[DFT (r2SCAN)] Bi4Ti3O12 in Pc, No. 7: highest linear electro-optical (Pockels) coefficient = 15.3 pm/V, maximum electro-optic figure of merit n³r = 231 pm/V, highest n³r normalized by the relative permittivity in the field direction = 4.56 pm/V
[r2SCAN+rVV10] Ba2PdAu3Sb4 in P-4m2: ρλ along the worst axis = 42.9 ×10⁻¹⁶ Ω m²
[r2SCAN+U] SrFe12O19 in P63/mmc, No. 194 (remark: without LO-TO splitting): highest Γ-point phonon frequency = 730 cm⁻¹; vs lab value: SrFe12O19 (hexagonal M-type hexaferrite, P63/mmc): highest zone-centre phonon = 734 cm⁻¹ (film, 300 K, Raman)
[r2SCAN+rVV10] orthorhombic SiP: volume per atom = 21 A^3/atom; vs lab value: volume = 20.64 Å³/atom (293 K, diffraction)
[DFT (r2SCAN)] CsCa(N3)3·H2O in P-1, No. 2: vib. free energy (50 K) = 127 meV/atom, vib. free energy (100 K) = 124 meV/atom, vib. free energy (200 K) = 111 meV/atom, vib. free energy (298 K) = 91 meV/atom, vib. free energy (600 K) = -1 meV/atom, vib. free energy (1000 K) = -171 meV/atom
[DFT (r2SCAN)] Sr2Au3Ga2 in Cmcm, No. 63: L* = 77, a* coordinate in CIELAB color space = 0.00, colour coordinate b* = 1, colour coordinate C* (CIELAB) = 1
[r2SCAN+rVV10] CuGa2Cl8 in P21/c: m*_DOS,h = 5.8 m0, valence band effective density of states N_v at 300 K = 3.5e+20 cm⁻³, energy separation to the next valence band of the same spin = 0.00 eV, energy separation between the spin-up and spin-down valence-band maxima = 0.10 eV
[r2SCAN with HSE06 band edges] Zn2As2O7 in C2/c, No. 15, Vac_Zn, 8f (0.18, 0.31, 0.71): number of unpaired electrons in the +2 charge state = 0.00, number of unpaired electrons in the +1 charge state = 1, number of unpaired electrons in the 0 charge state = 0.00, number of unpaired electrons in the -1 charge state = 1, number of unpaired electrons in the -2 charge state = 0.00
[DFT (r2SCAN)] Hf3Pt3Sb4 in I-43d, No. 220: hull distance = 100 meV/atom, cohesive energy = 5.42 eV/atom, mass density = 12.85 g/cm^3, ΔH_f (incl. SOC) = -0.781 eV/atom
[DFT (r2SCAN)] LaIrB in Cmce, No. 64: R(450 nm) = 44 %, R(550 nm) = 42 %, R(633 nm) = 44 %, R(650 nm) = 44 %
[r2SCAN+U+rVV10] Cs2VI2Br4 in I4/mmm, No. 139: formation enthalpy = -1.3 eV/atom
[DFT (r2SCAN)] rhombohedral LiNbO3 in R3c, No. 161: mass density = 4.64 g/cm^3, energy relative to competing phases = -27 meV/atom, cohesive energy = 6.10 eV/atom; vs lab value: density = 4.64 g/cm³ (298 K)
[HSE06 with spin–orbit coupling] Au2SeS in Cm, No. 8: S (undoped, highest-σ direction, 300 K) = -238 uV/K, S (undoped, highest-σ direction, 600 K) = -169 uV/K, S (undoped, highest-σ direction, 900 K) = -135 uV/K, Seebeck coeff. (intrinsic, 2nd most conductive direction, 300 K) = -551 uV/K, Seebeck coeff. (intrinsic, 2nd most conductive direction, 600 K) = -300 uV/K, Seebeck coeff. (intrinsic, 2nd most conductive direction, 900 K) = -217 uV/K
[r2SCAN with HSE06 band edges] Al3BC3 in P63cm, Al on B's site, site 4b at 1/3 2/3 0.26 (remark: further charges may be stable): transition level (-2/0) above E_v = 2.11 eV, transition level (-2/0) below E_c = 0.46 eV
[r2SCAN+rVV10] LiRhSe2 in P-3m1, No. 164: directionally averaged hole effective mass (harmonic mean) = 0.783 m0
[r2SCAN+rVV10] La4SbTe3 in Cmmm, No. 65: L* = 54, a* coordinate in CIELAB color space = 2, colour coordinate b* = -6, colour coordinate C* (CIELAB) = 7
[hybrid DFT (HSE06)] Ag2CoF6 in P42/mnm, No. 136: magnitude of the largest Co magnetic moment within atomic spheres = 3.14 μ_B, magnitude of the largest Ag magnetic moment within atomic spheres = 0.32 μ_B, magnitude of the largest F magnetic moment within atomic spheres = 0.12 μ_B
[DFT (LDA)] TiNH in F-43m, No. 216, +4.5% [001]/[110] shear strain: total energy per atom referenced to zero strain = -0.165 meV/atom, stress in shear = 1.684 GPa
[DFT (r2SCAN)] Th2Zn17-type Sm2Fe15Al2 in R-3m: G-modulus = 63 GPa, modulus of elasticity in tension = 162 GPa
[r2SCAN+U+rVV10] Cu2MnBr8 in P-1, No. 2: electron effective mass along a direction 10° from [10−1] = 2.1 m0, electron effective mass along a direction 15° from [1−11] = 2.3 m0, effective electron mass along a direction 13° from [010] = 12 m0
[DFT (r2SCAN)] CaSO4 in Pmn21: formation enthalpy = -2.4 eV/atom; vs lab value: CaSO4 (anhydrite, insoluble, Cmcm): formation enthalpy = -342.76 kcal/mol, or -2.4773 eV/atom
[r2SCAN+U] Ag2NiSnO4 in P2/m, No. 10: G-modulus = 38 GPa, modulus of elasticity in tension = 105 GPa
[DFT (r2SCAN)] CaPd2As2 in P4/mmm, No. 123: width of the photon-energy range with hyperbolic dispersion = 0.00 eV, mean ε2 over 800–2500 nm (interband only, no Drude term) = 23
[hybrid DFT (HSE06)] NaTl3Be2Cl8 in P-3m1, No. 164: theoretical smallest valence-to-conduction band separation at the same k-point = 5.29 eV, theoretical band-gap energy (incl. SOC) = 4.99 eV, theoretical lowest direct energy gap with spin–orbit effects = 4.99 eV
[DSH] NaIrTe2 in P63/mmc, No. 194: theoretical minimum direct band gap = 1.306 eV
[DFT (r2SCAN)] BaLaGa4 in Immm: plasma frequency = 2.48 eV, Fermi velocity v_F (rms) = 3.55 ×10⁵ m/s, ρ_0λ product = 31.1 ×10⁻¹⁶ Ω m², minimum plasma frequency = 1.66 eV, largest principal plasma frequency = 2.92 eV, ρλ product along the best axis = 24.5 ×10⁻¹⁶ Ω m²
[DFT (r2SCAN)] Tb3YN4 in Cmmm, No. 65: volume per atom = 15 A^3/atom
[DFT (r2SCAN)] LaTeF in P-6m2: static dielectric constant = 18
[DFT (r2SCAN)] MgRh4Al3 in Cmmm, No. 65, ε_biax = +1% in the (001) plane: unit cell dimension a = 6.066 Å, cell parameter along the b axis = 12.13 Å, unit-cell parameter c = 2.970 Å, mass density = 7.854 g/cm^3, mean nearest-neighbour distance = 2.588 Å, minimum distance from Rh to its nearest neighbors = 2.573 Å
[DFT-PBEsol] Cs2Bi2O5 in P1, No. 1, uniaxial strain ∥ [100]: -2.25%: volume per atom = 23 A^3/atom
[DFT (r2SCAN)] Mg8PtGe2 in C2/m: G-modulus = 26.1 GPa, modulus of elasticity in tension = 67.6 GPa, Poisson's coefficient ν = 0.30, mass density = 4.12 g/cm^3, hydrostatic bulk modulus = 54.7 GPa, universal elastic anisotropy index = 0.83
[r2SCAN+rVV10] C2H7ClN4O4S in P-1, No. 2: K/G = 2.48, longitudinal elastic wave velocity (v_l) = 3.83 km s⁻¹, transverse elastic wave velocity v_t = 1.96 km s⁻¹, mean sound speed = 2.20 km s⁻¹, θ_Debye = 302 K, κ_ph,min = 0.92 W m⁻¹ K⁻¹